Within r2SCAN, cubic Ce6Mg23P in No. 225 is found to have a CIE 1976 lightness of 82, a CIELAB red-green coordinate a* of 3, a CIELAB yellow-blue coordinate b* of -2 and a chroma in the CIE L*a*b* colour space of 3.
Within HSE06, trigonal CdHg3Zn2Se6 in No. 156 is found to have a calculated E_gap of 0.59 eV.
Within rVV10, C9H8INO2S in P-1 (at 3 GPa) is found to have an atomic volume of 10.3 A^3/atom. As measured, C9H8INO2S (P-1) at ambient pressure has a volume of 12.69 Å³/atom (298 K, diffraction).
Within r²SCAN+U shifted to the HSE06 gap, tetragonal Fr2CrF5 in No. 123 is found to have a direct-transition absorption onset at α = 1 × 10⁴ cm⁻¹ of 6.86 eV, a calculated absorption edge offset above E_g of 1.98 eV, a direct-transition absorption onset at α = 10 × 10⁴ cm⁻¹ of 6.91 eV, an absorption coefficient at 589 nm from direct transitions of 0.00 per μm and an ideal solar cell efficiency η (thickness L = 0.5 μm, direct absorption) of 0.0 %.
monoclinic CsNH2SO3 in No. 14 was studied in r2SCAN, where its calculated E_gap equals 5.97 eV.
Within r²SCAN+rVV10, Ba3AgN in P63/mmc is found to have an average volume of barium atoms by Bader partitioning of 32.1 Å³, an average volume of silver atoms by Bader partitioning of 53.9 Å³ and an average volume of nitrogen atoms by Bader partitioning of 17.1 Å³.
triclinic AgSeO3 in No. 2 was studied in r²SCAN+rVV10, where its average volume of silver atoms by Bader partitioning equals 16.9 Å³, its average volume of selenium atoms by Bader partitioning equals 15.8 Å³ and its average volume of oxygen atoms by Bader partitioning equals 14.6 Å³.
Within DD-RSH-CAM, V_{N} in monoclinic ordered In0.25Al0.75N in No. 8 (Wyck. 2a, frac. coords. 0.42 0 0.73) (remark: further charges may be stable) is found to have a triple donor level (3+/2+) above E_v of 0.06 eV, a triple donor level (3+/2+) below E_c of 4.03 eV, a double donor level (2+/1+) above E_v of 0.41 eV, a double donor level (2+/1+) below E_c of 3.68 eV, a donor level (1+/0) above E_v of 4.05 eV and a donor level (1+/0) below E_c of 0.04 eV.
Within r2SCAN, tetragonal YScV2Ge2 in No. 129 is found to have a ΔH_f of -0.69 eV/atom.
tetragonal Ag2SnSbSe4 in No. 139 was studied in r²SCAN+rVV10, where its calculated SOC-corrected band gap equals 0.00 eV.
tetragonal HfNb2Te2 in No. 139 was studied in r²SCAN+rVV10, where its hafnium 5d occupation number per atom equals 3.0, its centroid of the occupied Hf 5d PDOS (E_F = 0) equals -1.95 eV, its niobium 4d occupation number per atom equals 4.4, its centroid of the occupied Nb 4d PDOS (E_F = 0) equals -2.29 eV, its tellurium 5s occupation number per atom equals 1.7 and its centroid of the occupied Te 5s PDOS (E_F = 0) equals -12.28 eV.
orthorhombic SrLa2Se3 in No. 71 was studied in r²SCAN+rVV10, where its principal component of the electric field gradient at the strontium site equals -0.47 ×10²¹ V/m², its strontium electric field gradient (EFG) asymmetry parameter equals 0.70, its magnitude of the Sr quadrupole coupling constant equals 3.49 MHz, its highest ν_NQR(Sr) equals 0.558 MHz, its principal component of the electric field gradient at the lanthanum site equals 0.75 ×10²¹ V/m² and its lanthanum electric field gradient (EFG) asymmetry parameter equals 0.80.